Simulation summary

Compound	Space group	Case	Functional	Remark	Result	experimental value
ZB gallium arsenide	-	Ga_{As} center	r2SCAN with HSE06 band edges	further charges may be stable	ZPL position for electron capture by a center of charge 0 0.85 eV; lattice relaxation energy for electron capture by the 0 charge state 0.13 eV; mean phonon energy ħω for electron capture at q = 0 26 meV; lower-bound estimate of the Huang–Rhys parameter S for electron trapping in charge state 0 5.0; classical ΔEb for nonradiative electron capture at charge 0 1.02 eV; peak emission energy Eem for electron capture at charge 0 (if radiative) 0.72 eV	-
silver(II) fluorosulfate	P-1	-	r2SCAN+rVV10	-	V/N 14.0 Å3/atom	-
Co5Ir4	I4/mmm	(301) surface	r²SCAN	-	ΔE_H* (r2SCAN) -0.531 eV	-
Ac2IrTe	R-3m	-	r2SCAN+rVV10	-	density of states at the Fermi energy 0.58 per eV per atom	-
C18H12Br2N2Pd	P-1	-	r2SCAN+rVV10	-	calculated smallest direct gap 1.81 eV	-
Ag3CuO4	C2/c	-	r2SCAN+U	-	ΔEf -0.35 eV/atom	-
NBBF	C2	-	r²SCAN	signs depend on the cell's orientation	second harmonic generation (SHG) coefficient d22 0.58 pm/V; second harmonic generation (SHG) coefficient d23 -0.47 pm/V; second harmonic generation (SHG) coefficient d14 0.23 pm/V; second harmonic generation (SHG) coefficient d16 -0.08 pm/V	-
Y5Pt2O12	C2/m	-	r²SCAN	-	N(EF) with SOC 0.42 per eV per atom; cohesive energy with SOC 6.22 eV/atom	-
SrCaCdAsP	Cmc2_1	-	r2SCAN+rVV10	-	closest Cd–As contact distance 2.66 angstrom; closest Cd–P contact distance 2.68 angstrom; closest Ca–As contact distance 2.93 angstrom; closest Sr–As contact distance 3.11 angstrom	-
SmCo4B	P6/mmm	-	r²SCAN	-	bulk modulus B 162 GPa	-
NaI(100) [Fm-3m]/CdTe(100) [F-43m], lattice match 2	-	-	r2SCAN+rVV10	-	W_sep 0.402 J m⁻²; smallest cross-interface atomic separation 3.14 angstrom; interface dipole -0.827 eV	-
CuGeTeO6	C2/c	-	r2SCAN and HSE06	-	low-frequency dielectric constant 10.4	-
Y2HfO5	Cmcm	-	DD-RSH-CAM with spin-orbit coupling	-	calculated energy band gap 7.36 eV	-
Ca5Sn2Bi	I4/mcm	-	r²SCAN	-	volume scaling exponent of the magnetic moment -0.33; incompressibility K 35.0 GPa	-
triarsenic acid	P-1	-	HSE06	-	clamped-ion dielectric permittivity ε(∞) 2.82; index of refraction 1.68; birefringence Δn 0.074; sub-bandgap reflectance 0.064; clamped-ion polarisability 16.1 Å³ per formula unit	-
Ba2V3F12	P-1	-	r2SCAN+U	-	C45 -4.8 GPa; C46 0.9 GPa; C56 -4.9 GPa	-
Sc6P5Cl	C2/m	-	r²SCAN	-	V/N 18.9 Å3/atom	-
orthorhombic GeS	Pnma	-	HSE06	-	calculated smallest direct gap 1.70 eV; calculated band gap including spin-orbit coupling 1.68 eV	smallest direct gap 1.6 eV (single crystal, room-temperature absorption), band gap 1.8 eV (orthorhombic)
Y2Ag7	Cmcm	-	r²SCAN	-	unscreened plasma energy of the conduction electrons 3.29 eV; lowest of the three principal unscreened plasma energies 2.79 eV; ħω of the lowest plasmon 8.99 eV; −ε1/ε2 at 633 nm 0.72; solar absorptivity of the opaque material 33 %; VLT (10 nm film) 35 %	-
Rb2Ra2O3	C2/m	-	r2SCAN+rVV10	-	electric field gradient Vzz at Rb -9.35 ×10²¹ V/m²; asymmetry parameter of the electric field gradient at Rb 0.16; absolute value of the nuclear quadrupole coupling constant of rubidium 30.2 MHz; frequency of the uppermost Rb NQR line 15.2 MHz; electric field gradient Vzz at Ra 60.5 ×10²¹ V/m²; asymmetry parameter of the electric field gradient at Ra 0.11	-
LuFe4Ge2	-	thin film exposing the (100) face, t ≈ 10 Å, outermost Ge atoms replaced with Sn	HSE06	doubtful	work function Φ 4.60 eV	-
TlPSe2S	Immm	-	r2SCAN+rVV10	-	electron density-of-states effective mass 2.4 m_e; Nc at room temperature 9.6e+19 cm^-3; E_CB2 − E_CB1 0.33 eV; mh* 1.0 m_e; density-of-states mass md* for holes 3.3 m_e; effective density of states for holes at room temperature 1.5e+20 cm^-3	-
In2Sn3Si2	P1	-	r²SCAN	-	mass density 5.30 g/cc; ΔE vs. competing phases 73 meV atom⁻¹; atomisation energy per atom 3.34 eV/atom; electronic DOS g(EF) 0.24 per eV per atom	-
ZnGaON	Pmc2_1	-	r²SCAN	-	effective LO phonon energy ħω_LO 72 meV	-